TiW2Re (space group F-43m, cubic) by Meep, on r2SCAN -> dense-line contrast of the mask 90.3 %, mask-induced best-focus difference between two pitches 11.3 nm
CsAgCl3 (space group I4/mmm, tetragonal), positive charge carriers (holes) by r2SCAN with spin–orbit coupling (remark: The undoped crystal's own electrons and holes change the coefficient by 10 μV/K or more up to 10²¹ per cm³ at 300 K, up to 10²¹ at 600 K and up to 10²¹ at 900 K, and the second set's often at heavier doping and lower temperature too. Those values, of which some even have their sign reversed, hang on the overlap, and on giving electrons and holes the same relaxation time. r2SCAN can close a real gap. HSE06 gives these bands no gap) -> Seebeck coefficient (1e+18 cm⁻³ doping, 900 K) -14 μV K⁻¹, Seebeck coefficient (1e+19 cm⁻³ doping, 900 K) -14 μV K⁻¹, Seebeck coefficient (1e+20 cm⁻³ doping, 900 K) -13 μV K⁻¹, Seebeck coefficient (1e+21 cm⁻³ doping, 900 K) 12 μV K⁻¹
Zn2ZrO4 (space group Pbam) by DFT-PBEsol -> lowest optical phonon frequency at Γ (imaginary shown as negative) 57.02 cm-1, ε_∞ (isotropic average) 4.849, directionally averaged long-wavelength refractive index 2.202
Nb2Pd3 (space group Immm), -1.5% uniaxial strain along [010] by DFT-PBEsol -> lowest optical phonon frequency at Γ (imaginary shown as negative) 94.96 cm-1
Ca5MgZn2 (space group I4/mcm), (001) surface, ending in Mg over 2 Ca by DFT-r2SCAN -> E_vac − E_F 3.31 eV
Fe2NiPt8 (space group C2/m, monoclinic) by DFT-r2SCAN -> density of states at the Fermi level 0.71 per eV per atom
C16H11N3 (space group P-1, triclinic), at 4 GPa by DFT-r2SCAN -> hole conductivity effective mass (directional harmonic mean) 1.534 m0
Sr4Al6CrO16 (space group I-4m2) by DFT-r2SCAN (remark: has imaginary modes; without LO-TO splitting) -> highest phonon wavenumber at q = 0 (without LO–TO splitting) 989 cm-1
CuNiF4 (space group P2_1/c, monoclinic) by r2SCAN+U and HSE06 -> electronic contribution to the dielectric constant 2.50, ionic contribution to the dielectric constant 2.87, real part of the refractive index 1.58, refractive index anisotropy (Δn) 0.043, reflectivity below the band gap 0.051, electronic contribution to the polarizability 5.35 Å³ per formula unit
TaCo5Ga4 (space group P4/mmm, tetragonal) by DFT-r2SCAN -> mean atomic volume 12.3 Å3/atom
CrOBr2 (space group Immm, orthorhombic) by DFT-HSE06 -> computed bandgap energy 0.00 eV
Bi3TiNbO9 (bismuth titanate niobate) (space group P2_1, monoclinic) by DFT-r2SCAN -> Bi RMS displacement per axis at 0 K 0.035 angstrom, Ti RMS displacement per axis at 0 K 0.039 angstrom, Nb RMS displacement per axis at 0 K 0.033 angstrom, O RMS displacement per axis at 0 K 0.060 angstrom
C13H18N4S (space group P-1, triclinic) by r2SCAN+rVV10 -> electron effective mass 22.00 m0
C40 chromium disilicide, (0001) plane strained biaxially by -1% by DFT-r2SCAN -> mean atomic volume 11.4 Å3/atom [experiment: unstrained CrSi2 (P6422): volume 12.02 Å³/atom (diffraction)]
α-lithium uranyl phosphate by r2SCAN shifted to the HSE06 gap -> optical absorption edge at 1 μm⁻¹ (direct transitions only) 4.48 eV, computed absorption onset relative to the band gap 0.15 eV, optical absorption edge at 10 μm⁻¹ (direct transitions only) 4.70 eV, optical absorption coefficient for vertical transitions at a wavelength of 589 nm 0.00 per μm, η_max of an ideal 0.5 μm thick solar cell (direct transitions only) 0.0 %
RuPdSi (space group F-43m, cubic) by DFT-r2SCAN -> room-temperature resistivity 8.7 uOhm cm